Simulation summary

Formula	Symmetry	Case	observed	Functional	Result
hexagonal Ir$_{4}$SiPd	P$\bar{6}$m2, No. 187	-	-	PET-OMat-S (machine-learned potential)	min. optical phonon freq. at Γ (imag. as negative) -72.93 1/cm
trigonal potassium scandium molybdenum oxide KScMo$_{2}$O$_{8}$	P$\bar{3}$m1, No. 164	-	-	hybrid DFT (HSE06)	computed energy band gap 5.19 eV
tetragonal lithium aluminum tungsten oxide LiAlW$_{2}$O$_{8}$	P$\bar{4}$m2, No. 115	-	-	DFT (r2SCAN)	computed min. direct gap 4.71 eV
monoclinic HfO(OH)Cl	C2/m, No. 12	-	-	hybrid DFT (HSE06)	computed min. direct gap 5.96 eV; computed band gap including spin-orbit coupling 5.90 eV; density ρ 5.64 g/cm³; energy above the lowest-energy combination of other phases 56 meV per atom
Na2SiN2	Ibam	-	-	DFT (r2SCAN)	volume per atom 12.4 Å3/atom
trigonal CsTiO(BO$_{3}$)	P3, No. 143	-	-	DFT (r2SCAN)	density ρ 3.90 g/cm³; E$_{coh}$ per atom 6.06 eV per atom
rhombohedral barium carbide BaC$_{6}$	R$\bar{3}$m, No. 166	-	-	DFT (r2SCAN)	magnetization M 0.00 Bohr magnetons per atom
γ-CuI	F$\bar{4}$3m, No. 216	-	a = 6.06 Å (zincblende), density 5.67 g/cm³ (marshite)	DFT (PBEsol)	unit-cell edge length a 5.943 Å; density ρ 6.027 g/cm³; avg. NN distance r$_{NN}$ 2.573 Å; average distance from Cu to its 4 nearest neighbors 2.573 Å
KNa2B3O6	P21/c	-	-	DFT (r2SCAN)	volume per atom 11.8 Å3/atom
CaI2	P-3m1	-	density 3.96 g/cm³ (hexagonal)	rev-vdW-DF2	density ρ 4.08 g/cm³; energy above the lowest-energy combination of other phases -652 meV per atom
cubic yttrium niobium oxide YNb$_{3}$O$_{3}$ (100)	Pm$\bar{3}$m, No. 221	-	-	DFT (r2SCAN)	surface energy 1.40 J/m²
rhombohedral lithium aluminum niobium oxide Li$_{3}$Al$_{2}$Nb$_{3}$O$_{12}$	R3, No. 146	gap: HSE06, wavelength: 589, thickness: 500	-	r²SCAN with independent particles and HSE06's gap	difference in optical absorption threshold between polarizations 0.28 eV; optical absorption coefficient α at 589 nm 0.00 per μm; ion-clamped dielectric constant within the independent-particle approximation (IPA) 4.44; Abbe coefficient 26.4
hexagonal Zr$_{2}$B$_{2}$S	P$\bar{6}$m2, No. 187	-	-	r²SCAN+rVV10	density ρ 6.00 g/cm³; energy above the lowest-energy combination of other phases 26 meV per atom; E$_{coh}$ per atom 6.92 eV per atom; N(E$_{F}$) 0.13 per eV per atom
alpha-MnS	Fm$\bar{3}$m, No. 225	double counting: fixed, kelvin: 600	-	PBEsol+DMFT at 600 K with a fixed double counting, paramagnetic	largest persistent on-site moment along one axis in the paramagnetic DMFT solution 4.5 μ_B; maximum root-mean-square z component of the instantaneous local moment in DMFT 4.56 μ_B
SiC: 4H-SiC with 3 Cl and 1 Si added, in charge state +2, structure 09adaf	-	-	-	PBEsol	E$_{rel}$ (start = 0) 2.29 eV
monoclinic InGa$_{5}$Se$_{4}$S$_{2}$	Cm, No. 8	atomically thin sheet, number of layers: 2	-	PBE+D3(BJ)	energy of cleavage 0.30 J/m²
tetragonal iron rhodium oxide FeRh$_{2}$O$_{6}$	P4$_{2}$/mnm, No. 136	-	-	DFT (r2SCAN)	computed energy band gap 0.00 eV
ZrTi2N3I3	Pmm2	-	-	DFT (PBE)	magnetization M 0.00 Bohr magnetons per atom
rock-salt YS	-	ε_[110] = -1%, uniaxial	unstrained YS (Fm-3m): volume 20.65 Å³/atom (diffraction)	DFT (r2SCAN)	volume per atom 21.0 Å3/atom
ScInN2	R-3m	+1.8% shear strain between [0001] and [1-100]	-	DFT (PBEsol)	avg. NN distance r$_{NN}$ 2.244 Å; minimum first-shell coordination distance d$_{min}$ of In 2.291 Å; longest In bond length in the first coordination shell 2.330 Å
full-Heusler NbNi$_{2}$Ga	-	-	-	DFT (PBEsol)	elastic stiffness c44 88.30 GPa; Hill-averaged Poisson ratio 0.400
BaSrMg4Bi4	P-3m1	1 + 1 superlattice	-	DFT (PBEsol)	conduction-band effective mass 0.04 m₀
monoclinic lithium bismuth sulfide Li$_{3}$BiS$_{3}$	P2$_{1}$/m, No. 11	-	-	r²SCAN+rVV10	energy separation to the next band at the valence band maximum 0.22 eV; smallest splitting between the lowest and next conduction bands near the conduction band minimum 0.04 eV; minimum VB1–VB2 splitting over states near the VBM 0.14 eV; electron effective mass averaged in the layer plane 0.23 m₀
Li2CuF4	P2/c	-	-	DFT (r2SCAN)	density ρ 3.48 g/cm³; energy above the lowest-energy combination of other phases 31 meV per atom; E$_{coh}$ per atom 4.08 eV per atom